Calculated properties

crystal  symmetry  theory  remark  result  measured
anti-Ruddlesden–Popper Ba4As2O  #139  HSE06  -  calculated minimum direct band gap 1.25 eV; mass density 5.16 g/cm^3  -
TlGaSe2  I4/mcm  HSE06+D3  -  calculated minimum direct band gap 0.79 eV; mass density 7.23 g/cm^3; energy relative to competing phases -88 meV per atom  density = 6.72 g/cm³ (TlSe type, high-pressure form II, directly measured density)
CdSnSeCl2  Cmcm  HSE06  -  calculated minimum direct band gap 3.08 eV  -
CsBaSF  P4/nmm  r2SCAN  -  calculated minimum direct band gap 2.66 eV  -
K4CdAs2  #166  HSE06  -  calculated minimum direct band gap 1.33 eV  -
Sb2O3  #110  HSE06  -  calculated minimum direct band gap 3.82 eV; calculated electronic band gap Eg with SOC included 3.79 eV  Sb2O3 (Fd-3m): optical gap = 4.0 eV (roughly, for indirect transitions, at an unstated temperature, by optical measurements); Sb2O3 (Pccn): optical gap = 3.32 eV (taking the transition as direct, at an unstated temperature, by diffuse reflectance, on a powder)
Li5NdB16O28  #1  r2SCAN  4f levels left out  calculated minimum direct band gap 5.55 eV  -
KBeB3O6  #146  HSE06  -  calculated minimum direct band gap 7.26 eV  -
KZrTiF7  #63  r2SCAN  -  calculated minimum direct band gap 0.86 eV  -
NbBr4  #12  HSE06  -  calculated minimum direct band gap 1.82 eV  -
RbK2Se3  #38  HSE06  -  calculated minimum direct band gap 2.20 eV  -
YPaSe4  #13  HSE06  -  calculated minimum direct band gap 2.28 eV  -
CsRuO3  P-6m2  r2SCAN  -  calculated minimum direct band gap 1.19 eV  -
SrZnSn2O6  #146  r2SCAN  -  calculated minimum direct band gap 2.49 eV  -
SBr2  #122  r²SCAN+rVV10  -  calculated minimum direct band gap 1.85 eV  -
NaLi3Cr3F12  Pnnn  r²SCAN+U  -  calculated minimum direct band gap 2.46 eV  -
S3O8  #1  HSE06  -  calculated minimum direct band gap 5.05 eV  -
ordered IrPSe0.5S0.5  #4  HSE06  -  calculated minimum direct band gap 2.90 eV  -
MgScBS4  Pnma  r²SCANh  -  calculated minimum direct band gap 2.15 eV; mass density 2.55 g/cm^3; energy relative to competing phases 71 meV per atom  -
Tl2Ag2SnTe4  Fmm2  HSE06  -  calculated minimum direct band gap 1.15 eV; mass density 7.22 g/cm^3  -
InS  #140  HSE06  -  calculated minimum direct band gap 0.74 eV; mass density 4.70 g/cm^3; energy relative to competing phases 131 meV per atom  InS (Pnnm): smallest direct gap = 2.44 eV (single crystal, 300 K, optical measurements), density = 5.18 g/cm³
RbCaH3  Pm-3m  HSE06  -  calculated minimum direct band gap 4.46 eV  -
Y3TaO7  C2221  HSE06  -  calculated minimum direct band gap 5.43 eV; calculated electronic band gap Eg with SOC included 5.13 eV  -
Ag3Au5Se2S2  P2/m  r²SCAN+rVV10  -  calculated minimum direct band gap 1.37 eV  -
BiSCl  #156  r²SCAN+rVV10  -  calculated minimum direct band gap 1.96 eV  BiSCl (Pnma): band gap = 1.9 eV (powder)
C3S2Cl4  #67  r²SCAN+D4  -  calculated minimum direct band gap 1.85 eV  -
NbOCl3  #44  HSE06  -  calculated minimum direct band gap 3.85 eV  -
Li9SbAs2  #164  HSE06  -  calculated minimum direct band gap 2.45 eV; mass density 3.04 g/cm^3  -
PaNI  #166  HSE06  -  calculated minimum direct band gap 0.76 eV  -
rhombohedral PbZrO3  #160  LDA  -  calculated minimum direct band gap 3.02 eV  -
NaCuS  #194  HSE06  -  calculated minimum direct band gap 1.59 eV  -
TaNb2N5  #63  HSE06  -  calculated minimum direct band gap 2.05 eV  -